When MgZnSiO4 (R3) is calculated with first-order quasi-harmonic phonons in HSE06 (with r2SCAN's k-mesh correction), the mean linear thermal expansivity α<sub>V</sub>/3 at 300 K from HSE06 is 1.4 10⁻⁶/K, the mean linear thermal expansion coefficient from 300 to 1000 K calculated with HSE06 is 3.0 10⁻⁶/K, the average Grüneisen parameter at 300 K (HSE06) is 0.23, the HSE06-calculated thermal pressure slope α<sub>V</sub>·K<sub>T</sub> at 300 K is 0.51 MPa/K, the K<sub>R</sub> (300 K, HSE06) is 123.5 GPa and the constant-pressure heat capacity C<sub>p</sub> at 300 K (HSE06) is 119.0 J/(mol K).
We ran first-order quasi-harmonic phonons in HSE06 (with r2SCAN's k-mesh correction) on CaNi2Al (P63/mmc) and found that its mean linear thermal expansivity α<sub>V</sub>/3 at 300 K from HSE06 is 12.02 10⁻⁶/K, its mean linear thermal expansion coefficient from 300 to 1000 K calculated with HSE06 is 12.7 10⁻⁶/K, its average Grüneisen parameter at 300 K (HSE06) is 1.04, its HSE06-calculated thermal pressure slope α<sub>V</sub>·K<sub>T</sub> at 300 K is 2.24 MPa/K, its K<sub>R</sub> (300 K, HSE06) is 61.3 GPa and its constant-pressure heat capacity C<sub>p</sub> at 300 K (HSE06) is 94.8 J/(mol K).
When MgZn<sub>3</sub>O<sub>4</sub> (Cm, monoclinic) is calculated with first-order quasi-harmonic phonons in HSE06 (with r2SCAN's k-mesh correction), the mean linear thermal expansivity α<sub>V</sub>/3 at 300 K from HSE06 is 4.9 10⁻⁶/K, the mean linear thermal expansion coefficient from 300 to 1000 K calculated with HSE06 is 6.6 10⁻⁶/K, the average Grüneisen parameter at 300 K (HSE06) is 0.74, the HSE06-calculated thermal pressure slope α<sub>V</sub>·K<sub>T</sub> at 300 K is 2.00 MPa/K, the K<sub>R</sub> (300 K, HSE06) is 135.3 GPa and the constant-pressure heat capacity C<sub>p</sub> at 300 K (HSE06) is 156.8 J/(mol K).
In experiments on SrWO4 (I41/a), the linear thermal expansion coefficient is 10.5 10⁻⁶/K (scheelite, single crystal, along a), the bulk modulus is 63 GPa (scheelite, powder, ADXRD in diamond-anvil cell) and the heat capacity is 31.413 cal/(mol K) (298 K). When scheelite SrWO4 (I41/a) is calculated with first-order quasi-harmonic phonons in HSE06 (with r2SCAN's k-mesh correction), the mean linear thermal expansivity α<sub>V</sub>/3 at 300 K from HSE06 is 13.8 10⁻⁶/K, the mean linear thermal expansion coefficient from 300 to 1000 K calculated with HSE06 is 14.8 10⁻⁶/K, the average Grüneisen parameter at 300 K (HSE06) is 1.28, the HSE06-calculated thermal pressure slope α<sub>V</sub>·K<sub>T</sub> at 300 K is 2.71 MPa/K, the K<sub>R</sub> (300 K, HSE06) is 62.9 GPa and the constant-pressure heat capacity C<sub>p</sub> at 300 K (HSE06) is 115.8 J/(mol K).
We ran first-order quasi-harmonic phonons in HSE06 (with r2SCAN's k-mesh correction) on BaY<sub>2</sub>Si<sub>3</sub>O<sub>10</sub> (P2<sub>1</sub>/m, monoclinic) and found that its mean linear thermal expansivity α<sub>V</sub>/3 at 300 K from HSE06 is 4.9 10⁻⁶/K, its mean linear thermal expansion coefficient from 300 to 1000 K calculated with HSE06 is 6.1 10⁻⁶/K, its average Grüneisen parameter at 300 K (HSE06) is 0.66, its HSE06-calculated thermal pressure slope α<sub>V</sub>·K<sub>T</sub> at 300 K is 1.38 MPa/K, its K<sub>R</sub> (300 K, HSE06) is 92.1 GPa and its constant-pressure heat capacity C<sub>p</sub> at 300 K (HSE06) is 277 J/(mol K).
In the lab, GeO2 (P42/mnm) shows a linear thermal expansion coefficient of 4.51 10⁻⁶/K (tetragonal, 300 K, directional average), a Grüneisen parameter of 1.166 (rutile, 293 K, thermal, from Hill average bulk modulus, ultrasonic pulse), a bulk modulus of 257.6 GPa (rutile, ultrasonics) and a heat capacity of 50.166 J/(mol K) (crII, 298.15 K). We ran first-order quasi-harmonic phonons in HSE06 (with r2SCAN's k-mesh correction) on rutile GeO2 (P42/mnm) and found that its mean linear thermal expansivity α<sub>V</sub>/3 at 300 K from HSE06 is 5.2 10⁻⁶/K, its mean linear thermal expansion coefficient from 300 to 1000 K calculated with HSE06 is 6.8 10⁻⁶/K, its average Grüneisen parameter at 300 K (HSE06) is 1.22, its HSE06-calculated thermal pressure slope α<sub>V</sub>·K<sub>T</sub> at 300 K is 3.67 MPa/K, its K<sub>R</sub> (300 K, HSE06) is 232.6 GPa and its constant-pressure heat capacity C<sub>p</sub> at 300 K (HSE06) is 51.0 J/(mol K).
In the lab, AlTi4N3 (P63/mmc) shows a linear thermal expansion coefficient of 9.7 10⁻⁶/K (dilatometry), a bulk modulus of 185 GPa (sound velocities) and a heat capacity of 150 J/(mol K) (298 K). We ran first-order quasi-harmonic phonons in HSE06 (with r2SCAN's k-mesh correction) on AlTi<sub>4</sub>N<sub>3</sub> MAX phase and found that its mean linear thermal expansivity α<sub>V</sub>/3 at 300 K from HSE06 is 6.9 10⁻⁶/K, its mean linear thermal expansion coefficient from 300 to 1000 K calculated with HSE06 is 8.4 10⁻⁶/K, its average Grüneisen parameter at 300 K (HSE06) is 1.60, its HSE06-calculated thermal pressure slope α<sub>V</sub>·K<sub>T</sub> at 300 K is 4.44 MPa/K, its K<sub>R</sub> (300 K, HSE06) is 213.1 GPa and its constant-pressure heat capacity C<sub>p</sub> at 300 K (HSE06) is 150.4 J/(mol K).
We ran first-order quasi-harmonic phonons in HSE06 (with r2SCAN's k-mesh correction) on zinc rhodium oxide spinel (ZnRh2O4) and found that its mean linear thermal expansivity α<sub>V</sub>/3 at 300 K from HSE06 is 4.9 10⁻⁶/K, its mean linear thermal expansion coefficient from 300 to 1000 K calculated with HSE06 is 6.3 10⁻⁶/K, its average Grüneisen parameter at 300 K (HSE06) is 1.08, its HSE06-calculated thermal pressure slope α<sub>V</sub>·K<sub>T</sub> at 300 K is 2.96 MPa/K, its K<sub>R</sub> (300 K, HSE06) is 199.1 GPa and its constant-pressure heat capacity C<sub>p</sub> at 300 K (HSE06) is 127.4 J/(mol K).